First-principles data

CaAu₅ (P6/mmm) | DFT-r2SCAN | maximum phonon frequency ω_max at the Gamma point (no NAC) 193 1/cm | lowest optic-mode frequency ω_opt,min 19 1/cm | in-phase vibration frequency of Ca and its periodic replicas 100 1/cm
KCu₂Sb₄ (Fddd) | r²SCAN+rVV10 | maximum phonon frequency ω_max at the Gamma point (no NAC) 212 1/cm | lowest optic-mode frequency ω_opt,min -23 1/cm
CsHg₃As₂ (P3̄m1) | DFT-r2SCAN | maximum phonon frequency ω_max at the Gamma point (no NAC) 198 1/cm | lowest optic-mode frequency ω_opt,min -8 1/cm
CaPbF₆ (R3̄) | DFT-r2SCAN | maximum phonon frequency ω_max at the Gamma point (no NAC) 551 1/cm | phonon frequency ω of the strongest Raman-active mode with 120 < ω < 400 cm⁻¹ 226 1/cm | absolute Raman efficiency of the dominant line in the 120–400 cm⁻¹ window 32.3 10⁻⁹ per cm and steradian | total Raman scattering efficiency in the 120–400 cm⁻¹ range (excluding LO modes) 68.7 10⁻⁹ per cm and steradian | peak area of the strongest Raman mode in the 120–400 cm⁻¹ region normalized to the area of the entire spectrum 16 %
Hg₂MoO₄ (C2/c) | DFT-r2SCAN | maximum phonon frequency ω_max at the Gamma point (no NAC) 905 1/cm | absolute Raman efficiency of the dominant line in the 120–400 cm⁻¹ window 292.6 10⁻⁹ per cm and steradian | total Raman scattering efficiency in the 120–400 cm⁻¹ range (excluding LO modes) 1341.8 10⁻⁹ per cm and steradian | peak area of the strongest Raman mode in the 120–400 cm⁻¹ region normalized to the area of the entire spectrum 12 %
CsRb(N₃)Br (P4/nmm) | DFT-r2SCAN | maximum phonon frequency ω_max at the Gamma point (no NAC) 2157 1/cm | phonon frequency ω of the strongest Raman-active mode with 120 < ω < 400 cm⁻¹ 156 1/cm | absolute Raman efficiency of the dominant line in the 120–400 cm⁻¹ window 466.1 10⁻⁹ per cm and steradian | total Raman scattering efficiency in the 120–400 cm⁻¹ range (excluding LO modes) 510.9 10⁻⁹ per cm and steradian | peak area of the strongest Raman mode in the 120–400 cm⁻¹ region normalized to the area of the entire spectrum 70 %
Li₃Th(CN₂)₃(N₃) (R3̄m) | DFT-r2SCAN | maximum phonon frequency ω_max at the Gamma point (no NAC) 2133 1/cm | phonon frequency ω of the strongest Raman-active mode with 120 < ω < 400 cm⁻¹ 354 1/cm | absolute Raman efficiency of the dominant line in the 120–400 cm⁻¹ window 177.7 10⁻⁹ per cm and steradian | total Raman scattering efficiency in the 120–400 cm⁻¹ range (excluding LO modes) 234.0 10⁻⁹ per cm and steradian | peak area of the strongest Raman mode in the 120–400 cm⁻¹ region normalized to the area of the entire spectrum 16 %
CoVO₄ (R3̄) | r²SCAN+U | maximum phonon frequency ω_max at the Gamma point (no NAC) 1103 1/cm | position of the strongest IR band 673 1/cm | strength of the most intense infrared absorption line normalised to the summed strength of all lines 49 % | integrated intensity of the strongest infrared band 2453 km/mol per formula unit | ΣI_IR/V (all modes) 69.89 km/mol per Å³
kyawthuite (BiSbO4) (C2/c) | DFT-r2SCAN | maximum phonon frequency ω_max at the Gamma point (no NAC) 774 1/cm | phonon frequency ω of the strongest Raman-active mode with 700 < ω < 1400 cm⁻¹ 774 1/cm | absolute Raman efficiency of the dominant line in the 700–1400 cm⁻¹ window 17.2 10⁻⁹ per cm and steradian | total Raman scattering efficiency in the 700–1400 cm⁻¹ range (excluding LO modes) 27.9 10⁻⁹ per cm and steradian | peak area of the strongest Raman mode in the 700–1400 cm⁻¹ region normalized to the area of the entire spectrum 1 %; vs measured: highest zone-centre phonon 783 cm⁻¹ (powder, Raman)
BiCuSeCl₂ (Cmcm) | r²SCAN+D4 | maximum phonon frequency ω_max at the Gamma point (no NAC) 276 1/cm
Li₅NiCuSi₂ (P3m1) | DFT-r2SCAN | maximum phonon frequency ω_max at the Gamma point (no NAC) 501 1/cm | lowest optic-mode frequency ω_opt,min 107 1/cm | phonon ω_rms 324 1/cm
TiVH2 (P2/m) | DFT-r2SCAN | maximum phonon frequency ω_max at the Gamma point (no NAC) 1548 1/cm | lowest optic-mode frequency ω_opt,min 195 1/cm | in-phase vibration frequency of H and its periodic replicas 1348 1/cm
Cs2AgVS4 (Fddd) | r²SCAN+rVV10 | maximum phonon frequency ω_max at the Gamma point (no NAC) 478 1/cm | Raman shift of the most intense peak 403 1/cm | Raman scattering efficiency of the strongest peak above 50 cm⁻¹ 677.6 10⁻⁹ per cm and steradian | total Raman dS/dΩ (non-LO modes with ω > 50 cm⁻¹) 2058.0 10⁻⁹ per cm and steradian | area of the dominant Raman line normalised to that of the whole spectrum 33 %
SrV₂O₆ (C2/m) | DFT-r2SCAN | maximum phonon frequency ω_max at the Gamma point (no NAC) 1002 1/cm
LiMgIrH₆ (F4̄3m) | DFT-r2SCAN | maximum phonon frequency ω_max at the Gamma point (no NAC) 2206 1/cm | lowest optic-mode frequency ω_opt,min -82 1/cm
Cs2WO4 (Pnma) | DFT-r2SCAN | maximum phonon frequency ω_max at the Gamma point (no NAC) 938 1/cm | phonon frequency ω of the strongest Raman-active mode with 700 < ω < 1400 cm⁻¹ 937 1/cm | absolute Raman efficiency of the dominant line in the 700–1400 cm⁻¹ window 86.5 10⁻⁹ per cm and steradian | total Raman scattering efficiency in the 700–1400 cm⁻¹ range (excluding LO modes) 109.8 10⁻⁹ per cm and steradian | peak area of the strongest Raman mode in the 700–1400 cm⁻¹ region normalized to the area of the entire spectrum 40 %
RbHgCl₂ (Cmmm) | r²SCAN+rVV10 | maximum phonon frequency ω_max at the Gamma point (no NAC) 303 1/cm | phonon frequency ω of the strongest Raman-active mode with 120 < ω < 400 cm⁻¹ 174 1/cm | absolute Raman efficiency of the dominant line in the 120–400 cm⁻¹ window 281.6 10⁻⁹ per cm and steradian | total Raman scattering efficiency in the 120–400 cm⁻¹ range (excluding LO modes) 428.6 10⁻⁹ per cm and steradian | peak area of the strongest Raman mode in the 120–400 cm⁻¹ region normalized to the area of the entire spectrum 43 %
scheelite-type LiYW₂O₈ (I4̄) | DFT-r2SCAN | maximum phonon frequency ω_max at the Gamma point (no NAC) 923 1/cm
RbBrF₆ (R3̄) | DFT-r2SCAN | maximum phonon frequency ω_max at the Gamma point (no NAC) 560 1/cm | phonon frequency ω of the strongest Raman-active mode with 120 < ω < 400 cm⁻¹ 246 1/cm | absolute Raman efficiency of the dominant line in the 120–400 cm⁻¹ window 77.3 10⁻⁹ per cm and steradian | total Raman scattering efficiency in the 120–400 cm⁻¹ range (excluding LO modes) 113.4 10⁻⁹ per cm and steradian | peak area of the strongest Raman mode in the 120–400 cm⁻¹ region normalized to the area of the entire spectrum 17 %; vs measured: highest zone-centre phonon 564 cm⁻¹ (powder, Raman spectroscopy at room temperature)
CaZn₂Ge₂ (I4/mmm) | DFT-r2SCAN | maximum phonon frequency ω_max at the Gamma point (no NAC) 254 1/cm | lowest optic-mode frequency ω_opt,min -62 1/cm
scheelite CaWO₄ | DFT-r2SCAN | maximum phonon frequency ω_max at the Gamma point (no NAC) 925 1/cm | phonon frequency ω of the strongest Raman-active mode with 120 < ω < 400 cm⁻¹ 333 1/cm | absolute Raman efficiency of the dominant line in the 120–400 cm⁻¹ window 133.5 10⁻⁹ per cm and steradian | total Raman scattering efficiency in the 120–400 cm⁻¹ range (excluding LO modes) 298.5 10⁻⁹ per cm and steradian | peak area of the strongest Raman mode in the 120–400 cm⁻¹ region normalized to the area of the entire spectrum 15 %; vs measured: highest zone-centre phonon 912 cm⁻¹ (scheelite, quoted from earlier observation)
CsN₃·H₂O (Pnma) | DFT-r2SCAN | maximum phonon frequency ω_max at the Gamma point (no NAC) 3416 1/cm | phonon frequency ω of the strongest Raman-active mode with 120 < ω < 400 cm⁻¹ 128 1/cm | absolute Raman efficiency of the dominant line in the 120–400 cm⁻¹ window 212.7 10⁻⁹ per cm and steradian | total Raman scattering efficiency in the 120–400 cm⁻¹ range (excluding LO modes) 328.8 10⁻⁹ per cm and steradian | peak area of the strongest Raman mode in the 120–400 cm⁻¹ region normalized to the area of the entire spectrum 19 %
NaCo(CO₃)₂ (P3̄) | DFT-r2SCAN | maximum phonon frequency ω_max at the Gamma point (no NAC) 1419 1/cm | position of the strongest IR band 1369 1/cm | strength of the most intense infrared absorption line normalised to the summed strength of all lines 87 % | integrated intensity of the strongest infrared band 8544 km/mol per formula unit | ΣI_IR/V (all modes) 93.62 km/mol per Å³
BiZn₂VO₆ (P1̄) | DFT-r2SCAN | maximum phonon frequency ω_max at the Gamma point (no NAC) 877 1/cm | phonon frequency ω of the strongest Raman-active mode with 700 < ω < 1400 cm⁻¹ 867 1/cm | absolute Raman efficiency of the dominant line in the 700–1400 cm⁻¹ window 679.0 10⁻⁹ per cm and steradian | total Raman scattering efficiency in the 700–1400 cm⁻¹ range (excluding LO modes) 718.3 10⁻⁹ per cm and steradian | peak area of the strongest Raman mode in the 700–1400 cm⁻¹ region normalized to the area of the entire spectrum 26 %